Calculated properties

According to HSE06+SOC, electrons as charge carriers in orthorhombic Na$_{2}$YbCdSb$_{2}$ (Pmc2$_{1}$, No. 26) has a max. power factor/τ (Seebeck magnitude ≥ 100 μV/K, T = 300 K) of 6.6 ×10¹⁰ W/(m K² s) and a max. power factor/τ (Seebeck magnitude ≥ 100 μV/K, T = 600 K) of 22 ×10¹⁰ W/(m K² s). According to BEEF-vdW, monoclinic FePd$_{2}$PtNi$_{4}$ (Pm, No. 6) (remark: doubtful: it includes the strain energy of another functional's geometry) has an E$_{f}$ of -0.02 eV atom⁻¹. Experiment gives Pb2Ni(PO4)2 (P21/c) a volume of 13.26 Å³/atom (293 K, diffraction). At the r²SCAN+U level, monoclinic Pb$_{2}$Ni(PO$_{4}$)$_{2}$ (P2$_{1}$/c, No. 14) shows a volume of 13.3 Å^3/atom. At the HISS level, an Au-for-Pt substitution (site 1 of 2) in cubic Ti$_{6}$Pt$_{7}$Al$_{16}$ (Fm$\bar{3}$m, No. 225) (1 in every 7 substituted) shows a DOS within ~0.4 eV of E$_{F}$ of 0.201 states/eV per atom. At the DFT (r2SCAN) level, BiCrS2 (R-3m) shows a 3p orbital population per S atom (occupied states) of 4.7 and an occupied S 3p band center relative to the Fermi level of -3.63 eV. According to r²SCAN+rVV10, α-Nd$_{2}$S$_{3}$(100) on a cubic Ge(100) substrate has a minimum distance across the interface d$_{min}$ of 2.41 Å and an interfacial dipole of 0.156 eV. At the a dielectric-dependent hybrid+SOC level, KSb0.75Ta0.25O3/YScO3, pseudomorphic on KSb0.75Ta0.25O3(001) shows a VBO (first layer relative to the second layer) of -0.613 eV, a calculated band gap of the first layer of 3.13 eV and a calculated band gap of the second layer of 6.61 eV. At the DFT (r2SCAN) level, monoclinic ZnMgSe$_{2}$ (Cm, No. 8) (ordered variant in Cm) shows a volume of 24.4 Å^3/atom. According to DFT (r2SCAN), tetragonal NaCuO (I4/mmm, No. 139) has a net magnetic moment μ of 0.00 μB/atom. According to hybrid DFT (HSE06), Ba2SrZr2O7 (I4/mmm) has a calculated band gap E$_{g}$ of 4.77 eV. According to DFT (r2SCAN), tetragonal Mg$_{2}$SnSiP$_{4}$ (I$\bar{4}$, No. 82) has an elastic constant C$_{16}$ of -1.0 GPa. At the r²SCAN+rVV10 level, Cs6AlAs3 (P21/m) shows a m* of holes at 3° from the c-axis of 1.3 m₀, a m$_{h}$* along b of 1.9 m₀ and a hole effective mass m$_{h}$* at 3° from the (100) normal of 2.7 m₀. At the r²SCAN+rVV10 level, monoclinic Hg$_{3}$ZrTe$_{2}$Br$_{6}$ (C2/m, No. 12) shows an E$_{f}$ of -0.86 eV atom⁻¹. According to DFT (r2SCAN), Y2GeWO8 (I-4) has an electron Fröhlich coupling constant of 5.42, an electron polaron binding energy of 346 meV and a mean energy of the longitudinal polar phonons of 60 meV. According to HSE06+SOC, rhombohedral InAlAs$_{2}$ (R3m, No. 160) has a σ$_{a}$/τ (undoped, 900 K) of 0.0014 ×10¹⁸ per Ω m s and an intrinsic c-axis conductivity normalised by the relaxation time τ at 900 K of 0.0010 ×10¹⁸ per Ω m s. At the r²SCAN+rVV10 level, monoclinic Ba$_{3}$P$_{14}$(010) on an orthorhombic Ca$_{3}$AsN(100) substrate shows a work of separation of 1.11 J/m^2, a minimum distance across the interface d$_{min}$ of 1.66 Å and an interfacial dipole of 2.76 eV. At the DFT (r2SCAN) level, orthorhombic CaAgO$_{2}$ (Cmme, No. 67) shows a 400–700 nm absorption cross section per volume of a sphere in water in the small-particle limit of 43 μm²/μm³ and a 700–1350 nm absorption cross section per volume of a sphere in water in the small-particle limit of 4.3 μm²/μm³. According to DFT (r2SCAN), tetragonal LaCu$_{2}$SiP (I4mm, No. 107) has a shear elastic modulus of 67.3 GPa, a Young's modulus E of 168 GPa, a Poisson's coefficient ν of 0.24, a volumetric mass density of 6.45 g/cm³, a bulk modulus −V(∂P/∂V) of 109 GPa and a Ranganathan–Ostoja-Starzewski anisotropy index of 0.12. At the r²SCAN+rVV10 level, orthorhombic CaSn$_{2}$S$_{5}$ (Pmmn, No. 59) shows a valence band DOS mass of 3.1 m₀, an effective density of states at the valence band edge at room temperature of 1.3e+20 cm⁻³ and an energy offset between the first and second valence bands of 0.00 eV. At the r²SCAN+rVV10 level, tetragonal Ba$_{4}$Bi$_{2}$O (I4mm, No. 107) (300 K) shows a 50% quantile of the κ$_{L}$-weighted phonon frequency distribution for a 100 nm grain size of 41 1/cm and a 90% quantile of the κ$_{L}$-weighted phonon frequency distribution for a 100 nm grain size of 115 1/cm. At the r²SCAN with HSE06 band edges level, a Si-for-B substitution in tetragonal Ag$_{2}$GaBSe$_{4}$ (I$\bar{4}$, No. 82) (remark: further charges may be stable) shows a trap level E$_{t}$ − E$_{v}$ (+1/-1) of 1.85 eV and a trap depth E$_{c}$ − E$_{t}$ (+1/-1) of 0.08 eV. According to DFT (PBEsol), tetragonal CsRb$_{2}$KH$_{4}$ (P4/mmm, No. 123) (biaxially strained by -4.5% in the (001) plane, cell otherwise fixed) has a calculated min. direct gap of 1.851 eV. According to r²SCAN with HSE06 band edges, S on O's site in CaH2P2O7 (C2/c) (site 4e at 0 0.53 0.25, in the growth that favours it most) (remark: further charges may be stable) has an energy of formation for net charge +2 with the electron chemical potential at the VBM of -0.23 eV, an energy of formation for net charge +1 with the electron chemical potential at the VBM of 0.20 eV and an energy of formation for net charge 0 with the electron chemical potential at the VBM of 1.50 eV. According to DFT (r2SCAN), hexagonal Ba$_{3}$InCl$_{3}$F$_{6}$ (P6$_{3}$/m, No. 176) (300 K) has a phononic part of the thermal conductivity of 1.3 W/mK, a phonon thermal conductivity of the isotopically pure crystal of 1.3 W/mK, a phonon thermal conductivity κ$_{ph}$ in grains of size 100 nm of 1.0 W/mK, a phonon thermal diffusivity D$_{ph}$ of 0.69 mm²/s, a constant-volume heat capacity of 1.87 MJ/(m³ K) and a mode-heat-capacity-weighted average anharmonic linewidth as a percentage of frequency of 4.3.